DFT results

When Na<sub>5</sub>IrO<sub>6</sub> (sodium iridium oxide) (C2/m) is calculated with r²SCAN, the site-averaged Ir spin moment (incl. induced contributions) is 1.98 Bohr magnetons.
We ran TM on MgAl<sub>2</sub>S<sub>4</sub> (magnesium thioaluminate) (P-42m) and found that its volume per atom is 21.3 Å^3/atom. In experiments on MgAl2S4 (Pnma), the volume is 19.10 Å³/atom (diffraction).